DFT results

Q: What does DFT (r2SCAN) give for Ta5Zn (P4/mmm)?
A: The atomic volume is 17.3 A^3/atom.

Q: What does DFT (r2SCAN) give for Ra2CdB6O12 (R-3)?
A: The atomic volume is 12.6 A^3/atom.

Task: estimate the DFT (r2SCAN) result for SnGeSi4N8 (Pm) ([100] axis strained uniaxially by +1%).
Answer: atomic volume 11.7 A^3/atom

Q: What does DFT (r2SCAN) give for V5Co (Cmmm)?
A: The atomic volume is 12.7 A^3/atom.

Q: What does BLYP give for half-Heusler ZrCoSb?
A: The atomic volume is 19.8 A^3/atom.

Q: What does MACE-MPA-0 (machine-learned potential) give for wolframite indium tantalate?
A: The atomic volume is 12.5 A^3/atom.
When it is measured, the volume is 11.98 Å³/atom (diffraction).

Task: estimate the r2SCAN+U result for HgIn2UI6 (P1).
Answer: atomic volume 45.3 A^3/atom

Task: estimate the rMS-RPBEl result for NbCo4Al (F-43m).
Answer: atomic volume 11.9 A^3/atom